Simulation summary

| Formula | Space group | Functional | Result | observed |
|---|---|---|---|---|
| Zr4IrCu | Cmmm | r²SCAN | G-modulus 55.9 GPa; E 148 GPa; Poisson's ratio σ 0.32; density ρ 8.89 g/cm3; bulk modulus −V(∂P/∂V) 137 GPa; A^U 0.32 | - |
| CuGeAsTe | P-3m1 | r2SCAN+rVV10 | G-modulus 14 GPa; E 38 GPa | - |
| Pt-In-Bi compound Pt5InBi | P4/mmm | r²SCAN | G-modulus 46.7 GPa; E 128 GPa; Poisson's ratio σ 0.37; density ρ 16.9 g/cm3; bulk modulus −V(∂P/∂V) 170 GPa; A^U 0.58 | - |
| sodium copper oxide (NaCu3O2) | Ibam | r2SCAN+U | G-modulus 20 GPa; E 56 GPa | - |
| La-Ag-Zn compound LaAg6Zn2 | P4/mmm | r²SCAN | G-modulus 26.0 GPa; E 70.7 GPa; Poisson's ratio σ 0.36; density ρ 8.80 g/cm3; bulk modulus −V(∂P/∂V) 83.8 GPa; A^U 1.7 | - |
| niobium gold nitride (Nb3Au2N) | P4_132 | r²SCAN | G-modulus 96.9 GPa; E 255 GPa; Poisson's ratio σ 0.32; density ρ 12.6 g/cm3; bulk modulus −V(∂P/∂V) 230 GPa; A^U 0.01 | - |
| Mg8Rh2Cu | C2/m | r²SCAN | G-modulus 23.0 GPa; E 61.5 GPa; Poisson's ratio σ 0.33; density ρ 3.94 g/cm3; bulk modulus −V(∂P/∂V) 59.3 GPa; A^U 7.2 | - |
| zinc manganese oxide (Zn5Mn4O9) | Cmc2_1 | r²SCAN | G-modulus 31 GPa; E 87 GPa | - |
| Ti-Co-Al compound TiCoAl5 | P4/mmm | r²SCAN | G-modulus 85.4 GPa; E 208 GPa; Poisson's ratio σ 0.22; density ρ 3.81 g/cm3; bulk modulus −V(∂P/∂V) 124 GPa; A^U 0.07 | - |
| Ba-Sr-Pt compound Ba3SrPt8 | R3m | r²SCAN | G-modulus 45.3 GPa; E 121 GPa; Poisson's ratio σ 0.33; density ρ 13.6 g/cm3; bulk modulus −V(∂P/∂V) 119 GPa; A^U 0.11 | - |
| Ca(BF4)2 | C2/m | r²SCAN | G-modulus 11.8 GPa; E 26.9 GPa; Poisson's ratio σ 0.14; density ρ 2.51 g/cm3; bulk modulus −V(∂P/∂V) 5.7 GPa; A^U 15 | - |
| Ba5(BO3)3Br | C2221 | r²SCAN | G-modulus 21.3 GPa; E 57.7 GPa; Poisson's ratio σ 0.35; density ρ 4.96 g/cm3; bulk modulus −V(∂P/∂V) 64.6 GPa; A^U 0.31 | - |
| Sc4Mg2HfTaAs8 | Cmmm | r²SCAN | G-modulus 60 GPa; E 149 GPa | - |
| hafnium ruthenium antimonide (Hf6RuSb2) | P-62m | r²SCAN | G-modulus 66.4 GPa; E 171 GPa; Poisson's ratio σ 0.29; density ρ 12.5 g/cm3; bulk modulus −V(∂P/∂V) 133 GPa; A^U 0.27 | - |
| Ga4Se3S | P6_3mc | r2SCAN+rVV10 | G-modulus 20.4 GPa; E 50.7 GPa; Poisson's ratio σ 0.24; density ρ 4.78 g/cm3; bulk modulus −V(∂P/∂V) 27.3 GPa; A^U 3.4 | - |
| yttrium ruthenium silicide (Y3Ru4Si12) | Cmce | r²SCAN | G-modulus 104 GPa; E 255 GPa; Poisson's ratio σ 0.23; density ρ 5.52 g/cm3; bulk modulus −V(∂P/∂V) 156 GPa; A^U 0.05 | - |
| MgCdSeS | P3m1 | r2SCAN+rVV10 | G-modulus 16.7 GPa; E 45.5 GPa; Poisson's ratio σ 0.36; density ρ 4.05 g/cm3; bulk modulus −V(∂P/∂V) 55.7 GPa; A^U 0.19 | - |
| Ba2Sb2O5 | P2_1/c | r²SCAN | G-modulus 27.3 GPa; E 69.2 GPa; Poisson's ratio σ 0.27; density ρ 6.12 g/cm3; bulk modulus −V(∂P/∂V) 41.2 GPa; A^U 1.6 | - |
| nickel platinum sulfide (Ni2PtS4) | Imma | r²SCAN | G-modulus 48.0 GPa; E 124 GPa; Poisson's ratio σ 0.30; density ρ 6.47 g/cm3; bulk modulus −V(∂P/∂V) 102 GPa; A^U 0.03 | - |
| potassium indium aluminum selenide (KIn3Al4Se8) | P1 | r2SCAN+rVV10 | G-modulus 15 GPa; E 37 GPa | - |
| barium calcium telluride (BaCa2Te3) | P-3m1 | r2SCAN+rVV10 | G-modulus 23.3 GPa; E 58.0 GPa; Poisson's ratio σ 0.25; density ρ 4.69 g/cm3; bulk modulus −V(∂P/∂V) 38.1 GPa; A^U 0.84 | - |
| thallium manganese zirconium fluoride (TlMnZrF7) | Cmcm | r2SCAN+U | G-modulus 27.4 GPa; E 72.7 GPa; Poisson's ratio σ 0.33; density ρ 5.29 g/cm3; bulk modulus −V(∂P/∂V) 68.2 GPa; A^U 1.5 | - |
| Cs3CdTe3 | C2/m | PBEsol | G-modulus 8 GPa; E 20 GPa | - |
| AgAlP2Se6 | C2 | r2SCAN+rVV10 | G-modulus 17.0 GPa; E 43.2 GPa; Poisson's ratio σ 0.27; density ρ 4.73 g/cm3; bulk modulus −V(∂P/∂V) 25.5 GPa; A^U 4.0 | - |
| magnesium aluminum carbide (MgAlC) | R-3m | r2SCAN+rVV10 | G-modulus 47.0 GPa; E 122 GPa; Poisson's ratio σ 0.30; density ρ 2.57 g/cm3; bulk modulus −V(∂P/∂V) 98.3 GPa; A^U 5.3 | - |
| Cs4Te3S3 | P1 | r2SCAN+rVV10 | G-modulus 9 GPa; E 22 GPa | - |
| cubic perovskite SrHfO3 | - | r²SCAN | G-modulus 107 GPa; E 266 GPa; Poisson's ratio σ 0.25; density ρ 7.47 g/cm3; bulk modulus −V(∂P/∂V) 175 GPa; A^U 0.32 | SrHfO3 (Pnma): Young's modulus 219.8 GPa (polycrystal); SrHfO3 (orthorhombic perovskite, Pnma): shear modulus 87.9 GPa (ceramic, 298 K, 91% dense, ultrasonic pulse-echo); SrHfO3 (perovskite): density 7.74 g/cm³ (from unit-cell volume) |
| V-Pd-Au compound V2Pd4Au3 | C2/m | r²SCAN | G-modulus 56.4 GPa; E 152 GPa; Poisson's ratio σ 0.35; density ρ 13.2 g/cm3; bulk modulus −V(∂P/∂V) 163 GPa; A^U 0.84 | - |
| realgar (As4S4) | P2_1/c | r2SCAN+rVV10 | G-modulus 9 GPa; E 22 GPa | - |
| Ba-Ca-Mg compound BaCaMg | Imma | r²SCAN | G-modulus 8.2 GPa; E 21.2 GPa; Poisson's ratio σ 0.28; density ρ 2.60 g/cm3; bulk modulus −V(∂P/∂V) 16.2 GPa; A^U 0.12 | - |
| cadmium arsenide (CdAs) | Pbca | r²SCAN | G-modulus 26.4 GPa; E 68.8 GPa; Poisson's ratio σ 0.30; density ρ 6.49 g/cm3; bulk modulus −V(∂P/∂V) 58.3 GPa; A^U 0.22 | density 6.63 g/cm³ (orthorhombic) |
| Nb15MoO40F | C2 | r²SCAN | G-modulus 64.6 GPa; E 172 GPa; Poisson's ratio σ 0.33; density ρ 4.49 g/cm3; bulk modulus −V(∂P/∂V) 168 GPa; A^U 0.90 | density 4.48 g/cm³ (directly measured) |